At the r²SCAN+U+rVV10 level, CoAg2F5 (space group Pbam, #55) shows an elastic tensor component C11 of 89.4 GPa, an elastic tensor component C12 of 51.8 GPa, an elastic tensor component C13 of 66.0 GPa, an elastic tensor component C22 of 145 GPa, an elastic tensor component C23 of 91.2 GPa and an elastic tensor component C33 of 153 GPa.

At the DFT-r2SCAN level, K2Ga2O7B2 (space group P321, #150) (remark: signs depend on the cell's orientation) shows a NLO coefficient d11 of -0.55 pm/V.

At the DFT-r2SCAN level, amorphous Ge0.8Ti0.2O2 on Si (remark: a learned potential made the glass; this method failed its lab check) shows an insulator mass density ρ of 3.386 g/cc and an optical permittivity of the dielectric of 2.764.

At the DFT-r2SCAN level, Cu8K3Se6 (space group C2/m, #12) shows an intraband plasma frequency of 1.55 eV, a √⟨v_F²⟩ of 2.39 ×10⁵ m/s, a product of electrical resistivity ρ and carrier mean free path λ of 51.7 ×10⁻¹⁶ Ω m², a minimum plasma energy ħω_p of 0.49 eV, a plasma frequency along the direction where it is highest of 2.22 eV and a ρ × λ (best axis) of 27.6 ×10⁻¹⁶ Ω m².

According to DFT-HSE06, AlGa5N3As3 (space group P31m, #157) has a calculated band gap of 0.00 eV.

At the r²SCAN+D3(BJ) level, GaAgLa (space group P63/mmc, #194) shows a DOS within ~0.2 eV of E_F of 0.831 states/eV per atom.

At the r²SCAN+U level, CrNbO4 (space group C2/m) shows an average spin moment per Cr atom including induced moments of 3 μB.

At the r²SCAN+U level, MnBaAsO6 (space group P312, #149) (at 300 K) (remark: metallic, and in good metals electrons carry most of the heat; the lattice part leaves out scattering by electrons, so may be too high) shows a phononic part of the thermal conductivity of 4.4 W/(m K), a lattice thermal conductivity without isotope scattering of 4.4 W/(m K), a κ_L at 100 nm grain size of 3.4 W/(m K), a thermal diffusivity of the lattice of 1.9 mm²/s, a heat capacity at constant volume (C_v) of 2.28 MJ/(m³ K) and a specific-heat-weighted anharmonic phonon linewidth in percent of frequency of 2.3.

According to HSE12s, hexagonal vanadium diboride has a DOS within ~0.2 eV of E_F of 0.301 states/eV per atom and an average band velocity magnitude at E_F of 6.171 10⁵ m/s.

At the MACE-MPA-0 (machine-learned potential) level, PbHfSr4O8 (space group P2/m, #10) shows a mean atomic volume of 15.6 Å3/atom.

At the DFT-HSE06 level, BiCoO5P (space group P21/c, #14) shows a maximum absolute site-projected moment within Co spheres of 2.62 μB.

At the DFT-PBEsol level, a neutral bismuth-on-yttrium antisite (BiY) in BiYLaTe (space group R3m, #160) (52-atom cell) shows a DOS within ~0.4 eV of E_F of 0.460 states/eV per atom.

According to r²SCAN+rVV10, VU2Se6 (space group C2/m, #12) has an enthalpy of formation of -1.23 eV atom⁻¹.

According to DFT-r2SCAN, AgTeO2(NO3) (space group Pbcn) has a mean atomic volume of 13.1 Å3/atom. In the lab, AgTeO2(NO3) (Pbcn) shows a volume of 13.16 Å³/atom (diffraction).

At the DFT-r2SCAN level, AuNiV4C2 (space group P-6m2, #187) shows a magnetic moment at the Ni site of 0.23 μB.

According to DFT-r2SCAN, GaInMgS4 (space group I-4, #82) has a calculated minimum direct energy gap of 2.79 eV.

At the DFT-r2SCAN level, Ag3SrBa2 (space group P4/mmm, #123) shows an ε_2^inter(0.5 eV) of 24, an ε_2^inter(0.75 eV) of 7.2, an ε_2^inter(1 eV) of 3.9, an ε_2^inter(1.25 eV) of 4.9, an ε_2^inter(1.5 eV) of 5.7 and an ε_2^inter(2 eV) of 7.0.

According to r²SCAN+U, MnPuF6·3H2O (space group Cc) has an energy above the convex hull of 0.0 meV per atom and a density ρ of 4.58 g/cc.

According to r²SCAN+U, CoNa3O3 (space group P-1, #2) has an elastic tensor component C11 of 90.5 GPa, an elastic tensor component C12 of 31.2 GPa, an elastic tensor component C13 of 46.3 GPa, an elastic tensor component C22 of 99.6 GPa, an elastic tensor component C23 of 35.0 GPa and an elastic tensor component C33 of 96.6 GPa.

According to r²SCAN shifted to the HSE06 gap, OsCs2H7 (space group C2/c, #15) has a principal refractive index at 589 nm (12° from b) of 1.81, a principal refractive index at 589 nm (33° from a) of 1.83 and a refractive index at 589 nm at 7° to the c axis of 1.98.

At the r²SCAN+U level, V3O5 (trivanadium pentoxide) (space group C2/c, #15) shows a G-modulus of 63 GPa and an elastic modulus of 164 GPa.

At the r²SCAN+U level, YCo3O6 (space group C2/m) shows an electron band mass of 1.30 m0.

According to PET-OMat-S (machine-learned potential), In5Sb3Se3 (space group Pmm2, #25) has a mean atomic volume of 35.9 Å3/atom.

At the DFT-HSE06 level, the (010) face of AgPt5Ca6 (space group Cmmm, #65) (7.3 Å film) shows a calculated band gap of 0.00 eV.

According to r²SCAN+rVV10 with HSE06 band edges, iridium(001) on top of strontium oxide (110) has an n-SBH of 2.07 eV.

At the r²SCAN+rVV10 level, HF (hydrogen fluoride) (space group Cmcm, #63) shows a m_e* along b of 0.52 m0, a conduction-band effective mass along a of 0.59 m0 and an electron effective mass m_e* along the c direction of 0.68 m0.

According to PET-OMAD-S (machine-learned potential), Y2CN2O2 (space group P-3m1, #164) has a mean atomic volume of 13.7 Å3/atom.

According to DFT-r2SCAN, Zr2Se3 (space group C2/m, #12) has a ħω_p (intraband, unscreened) of 3.72 eV, a minimum Drude plasma frequency over polarization directions of 2.97 eV, a position of the lowest plasmon resonance of 19.43 eV, a fraction of incident sunlight absorbed by an opaque specimen of 56 %, a daylight transmittance of a 10 nm film of 63 % and a spectral width of the hyperbolic regime of 0.00 eV.

At the vdW-DF3-opt1 level, a neutral hafnium vacancy (VHf) in WHfN (space group P3m1, #156) (27-atom cell, from the pure elements) (remark: doubtful: it includes the strain energy of another functional's geometry) shows an energy of formation of 3.36 eV.

At the DFT-r2SCAN level, Fr2PbN2O6Cl2 (space group I41/amd, #141) shows an energy above the convex hull of 0.0 meV per atom, a density ρ of 5.10 g/cc and a ΔH_f (incl. SOC) of -1.116 eV atom⁻¹.

At the r²SCAN+rVV10 level, Bi7Na3K3Te14 (space group R-3, #148) shows a G-modulus of 15 GPa and an elastic modulus of 38 GPa.

At the DFT-r2SCAN level, the scandium trialuminide/6H-SiC(0001) metal-semiconductor junction shows an interfacial energy γ of 1.63 J/m2.